Q: What does r²SCAN+rVV10 give for NbV2Se2S4 (P3m1)?
A: The ħω_p is 0.93 eV, the r.m.s. Fermi speed is 1.93 ×10⁵ m/s, the bulk resistivity × electron mean free path is 115 ×10⁻¹⁶ Ω m², the minimum plasma frequency is 0.17 eV, the Drude plasma energy (maximum over directions) is 1.14 eV and the resistivity × MFP along the best axis is 77.2 ×10⁻¹⁶ Ω m².

Q: What does r²SCAN give for SrMgAl (C2/m)?
A: The ħω_p is 3.38 eV, the r.m.s. Fermi speed is 4.50 ×10⁵ m/s, the bulk resistivity × electron mean free path is 21.5 ×10⁻¹⁶ Ω m², the minimum plasma frequency is 2.48 eV, the Drude plasma energy (maximum over directions) is 3.82 eV and the resistivity × MFP along the best axis is 17.4 ×10⁻¹⁶ Ω m².

Task: estimate the r²SCAN result for ScZr3Zn4 (P4/mmm).
Answer: ħω_p 2.54 eV, r.m.s. Fermi speed 2.80 ×10⁵ m/s, bulk resistivity × electron mean free path 24.5 ×10⁻¹⁶ Ω m², minimum plasma frequency 2.25 eV, Drude plasma energy (maximum over directions) 2.68 eV and resistivity × MFP along the best axis 22.5 ×10⁻¹⁶ Ω m²

Q: What does r²SCAN give for α-manganese monoarsenide (P63/mmc)?
A: The ħω_p is 5.04 eV, the r.m.s. Fermi speed is 6.56 ×10⁵ m/s, the bulk resistivity × electron mean free path is 13.5 ×10⁻¹⁶ Ω m², the minimum plasma frequency is 4.90 eV, the Drude plasma energy (maximum over directions) is 5.31 eV and the resistivity × MFP along the best axis is 12.1 ×10⁻¹⁶ Ω m².
In experiments on it, the plasma energy is 3.03 eV (polycrystal, optical measurement).

Q: What does r²SCAN+rVV10 give for Ca4LaY3Se8 (R-3m)?
A: The ħω_p is 4.03 eV, the r.m.s. Fermi speed is 6.47 ×10⁵ m/s, the bulk resistivity × electron mean free path is 20.5 ×10⁻¹⁶ Ω m², the minimum plasma frequency is 3.31 eV, the Drude plasma energy (maximum over directions) is 4.35 eV and the resistivity × MFP along the best axis is 17.9 ×10⁻¹⁶ Ω m².

Q: What does r²SCAN give for NiCu7 (Fm-3m)?
A: The ħω_p is 6.32 eV, the r.m.s. Fermi speed is 7.62 ×10⁵ m/s and the bulk resistivity × electron mean free path is 9.86 ×10⁻¹⁶ Ω m².

Q: What does r²SCAN+rVV10 give for Au2SnTe3 (C2/m)?
A: The ħω_p is 2.46 eV, the r.m.s. Fermi speed is 3.94 ×10⁵ m/s, the bulk resistivity × electron mean free path is 34.1 ×10⁻¹⁶ Ω m², the minimum plasma frequency is 1.55 eV, the Drude plasma energy (maximum over directions) is 3.11 eV and the resistivity × MFP along the best axis is 22.4 ×10⁻¹⁶ Ω m².

Task: estimate the r²SCAN result for PdCuAl2 (Fm-3m).
Answer: ħω_p 7.64 eV, r.m.s. Fermi speed 12.3 ×10⁵ m/s and bulk resistivity × electron mean free path 10.4 ×10⁻¹⁶ Ω m²